DFT results

Within HSE06 hybrid DFT, CsScPo2 in P63/mmc is found to have a computed Eg of 1.34 eV.
In the lab, Sr5Nb4O15 (P-3c1) shows a band gap of 4.04 eV (powder, diffuse reflectance onset). Within HSE06 hybrid DFT, Sr5Nb4O15 in P-3m1 is found to have a computed Eg of 4.18 eV.
Within DD-r2SCANH with spin-orbit coupling, KVWO6 in P212121 is found to have a computed Eg of 4.42 eV.
ordered LaIn0.75Ga0.25O3 in P-1 was studied in HSE06 hybrid DFT, where its computed Eg equals 4.48 eV.
PdSO3 in P21/m was studied in HSE06 hybrid DFT, where its computed Eg equals 3.29 eV.
In5AlP4As2 in P3m1 (+3% (11-20) biaxial strain) was studied in HSE06 hybrid DFT, where its computed Eg equals 0.52 eV.
C22H25NO5S in P1 was studied in HSE06 hybrid DFT, where its computed Eg equals 4.70 eV.
Au2Ag2SnBi (1 0 0) in I4mm (film thickness 4.1 Å) was studied in DFT (PBEsol), where its computed Eg equals 0.00 eV.
Within HSEsol, SrSbO2Cl (0 1 0) in P21/m (film thickness 8.3 Å) is found to have a computed Eg of 4.17 eV.
Within HSE06 hybrid DFT, Al11O15N in P1 is found to have a computed Eg of 5.99 eV.
Within GW (G0W0@r2SCAN), downeyite (SeO2) is found to have a computed Eg of 5.82 eV.
TlMoHCl6 in P1 was studied in r2SCAN+U+rVV10, where its computed Eg equals 1.18 eV.
Within HSE06 hybrid DFT, FrLuMnSe3 in Cmcm is found to have a computed Eg of 3.06 eV.
ordered In0.25Al0.75P0.25Sb0.75 in R3m was studied in r2SCAN meta-GGA, where its computed Eg equals 0.64 eV.
Within GW (G0W0@HSE06), ScOI in Pmmn is found to have a computed Eg of 4.80 eV.
PdPt3Si4 in Pm was studied in DFT (PBEsol), where its computed Eg equals 0.00 eV.
Within HSE06 hybrid DFT, Rb3InO3 in P21/c is found to have a computed Eg of 3.47 eV.
Within HSE06 hybrid DFT, K3Br2Cl in Cmcm is found to have a computed Eg of 5.72 eV.
In the lab, unstrained Sr2CuO3 (Immm) shows an optical gap of 1.5 eV (roughly, the absorption edge, at an unstated temperature). Within HISS, Sr2CuO3 in Immm (+1% strain applied along the [001] axis) is found to have a computed Eg of 0.00 eV.
Ba2CdAmO6 in Fm-3m was studied in HSE06 hybrid DFT, where its computed Eg equals 2.37 eV.
Within HSE06 hybrid DFT, SrYPt2Zn in F222 is found to have a computed Eg of 0.00 eV.
Al6P3AsSb2 in P3m1 (+1% strain applied along the [0001] axis) was studied in WC, where its computed Eg equals 0.15 eV.
Within HSE06 hybrid DFT, P4O6S in P21/c is found to have a computed Eg of 4.60 eV.
Sr5PbTe6 in C2/m was studied in r2SCAN+rVV10, where its computed Eg equals 2.37 eV.